Laboratory data

[experimental] CuCl (zincblende, F-43m, 8 atoms per cell): unit-cell volume = 159 Å³, or 19.87 Å³ per atom
[experimental] Zr2CSe (P63/mmc, Z = 2, 303 K, powder X-ray diffraction): unit-cell volume = 129.7 Å³, or 16.22 Å³ per atom
[experimental] Sc2O3 (Ia-3, Z = 16, diffraction): unit-cell volume = 957 Å³, or 11.96 Å³ per atom
[experimental] TiSiRu (Ima2, 36 atoms per cell, diffraction): unit-cell volume = 509.7 Å³, or 14.16 Å³ per atom
[experimental] RhB (hexagonal, P63/mmc, Z = 2): unit-cell volume = 40.05 Å³, or 10.01 Å³ per atom
[experimental] InBi (P4/nmm, Z = 2, 15 K, quoted from Kubiak and Janczak): unit-cell volume = 119 Å³, or 29.75 Å³ per atom
[experimental] RbC4O2N2H3S (C2/m, Z = 4, 300 K, diffraction): unit-cell volume = 668.4 Å³, or 12.85 Å³ per atom
[experimental] CuAsS (Pna21, Z = 4, diffraction): unit-cell volume = 232.2 Å³, or 19.35 Å³ per atom
[experimental] CsAg5Te3 (P42/mnm, 36 atoms per cell, diffraction): unit-cell volume = 990.4 Å³, or 27.51 Å³ per atom
[experimental] Ca5Ag3 (I4/mcm, Z = 4, diffraction): unit-cell volume = 970.1 Å³, or 30.32 Å³ per atom
[experimental] VO2 (rutile, P42/mnm, 6 atoms per cell, 346 K): unit-cell volume = 59.05 Å³, or 9.84 Å³ per atom
[experimental] CuC4N8H12 (P-1, Z = 2, 293 K, diffraction): unit-cell volume = 468.2 Å³, or 9.36 Å³ per atom
[experimental] CoH18C4N8Cl4O4 (P21/c, 78 atoms per cell, 293 K, diffraction): unit-cell volume = 809.3 Å³, or 10.38 Å³ per atom
[experimental] HfP (TiAs type, P63/mmc, 8 atoms per cell, 298 K): unit-cell volume = 142.8 Å³, or 17.85 Å³ per atom
[experimental] Sm2Tl (P63/mmc, Z = 2, diffraction): unit-cell volume = 174 Å³, or 29.01 Å³ per atom
[experimental] TaAl3 (D0_22, I4/mmm, Z = 4, face-centred tetragonal cell): unit-cell volume = 250.9 Å³, or 15.68 Å³ per atom
[experimental] SbNBa3 (2H, BaNiO3 type, P63/mmc, Z = 2): unit-cell volume = 326.5 Å³, or 32.65 Å³ per atom
[experimental] AgAlSe2 (chalcopyrite, I-42d, 16 atoms per cell): unit-cell volume = 381.5 Å³, or 23.84 Å³ per atom
[experimental] Na3Sb (hexagonal, P63/mmc, Z = 2): unit-cell volume = 237.3 Å³, or 29.66 Å³ per atom
[experimental] CdY2S4 (spinel, Fd-3m, 56 atoms per cell): unit-cell volume = 1401 Å³, or 25.02 Å³ per atom
[experimental] Fe3O4 (magnetite, Fd-3m, 56 atoms per cell): unit-cell volume = 590.6 Å³, or 10.55 Å³ per atom
[experimental] Cs2KYF6 (Fm-3m, Z = 4, diffraction): unit-cell volume = 842.6 Å³, or 21.06 Å³ per atom
[experimental] MgB2 (P6/mmm, 3 atoms per cell, polycrystal, 298 K, sintered 1100 C 1 h, XRD Rietveld refinement): unit-cell volume = 29.05 Å³, or 9.68 Å³ per atom
[experimental] Fe23Zr6 (Fm-3m, Z = 4): unit-cell volume = 1598 Å³, or 13.77 Å³ per atom